DFT results

Compound  Space group  System  Method  Remark  Result  lab value
monoclinic ordered Cd$_{0.5}$Zn$_{0.5}$Te  Cm, no. 8  for T = 300 K  r2SCAN+rVV10  -  lattice thermal conductivity 4.8 W/mK; isotope-pure lattice thermal conductivity (LTC) 4.9 W/mK; polycrystalline lattice thermal conductivity (100 nm grain size) 2.4 W/mK; lattice thermal diffusivity 3.7 mm²/s; C$_V$ 1.29 MJ/(m³ K); heat-capacity-weighted phonon–phonon linewidth in per cent of frequency 1.6  Cd0.5Zn0.5Te (alloy, F-43m): thermal conductivity 2.473 W/(m K) (295 K, photopyroelectric diffusivity and effusivity)
monoclinic B$_4$O$_8$Te  C2/c, no. 15  for T = 300 K  r²SCAN  -  phononic part of the thermal conductivity for heat flow along the crystallographic a axis 9.2 W/mK; b-direction phonon thermal conductivity k$_{ph}$ 9.1 W/mK; lattice part of the thermal conductivity along c 10 W/mK  -
α-BeH$_2$  -  for T = 300 K  r²SCAN  -  lattice thermal conductivity 15 W/mK; isotope-pure lattice thermal conductivity (LTC) 15 W/mK; polycrystalline lattice thermal conductivity (100 nm grain size) 11 W/mK; lattice thermal diffusivity 7.4 mm²/s; C$_V$ 2.05 MJ/(m³ K); heat-capacity-weighted phonon–phonon linewidth in per cent of frequency 2.5  -
L12 Rh$_3$Ta  Pm-3m, no. 221  for T = 600 K  r²SCAN  metallic, and in good metals electrons carry most of the heat; by r2SCAN, their part is 87 W/(m K) at 300 K; the lattice part leaves out scattering by electrons, so may be too high  lattice thermal conductivity 9.9 W/mK; isotope-pure lattice thermal conductivity (LTC) 9.9 W/mK; polycrystalline lattice thermal conductivity (100 nm grain size) 8.2 W/mK; lattice thermal diffusivity 3.5 mm²/s; C$_V$ 2.83 MJ/(m³ K); heat-capacity-weighted phonon–phonon linewidth in per cent of frequency 0.83  -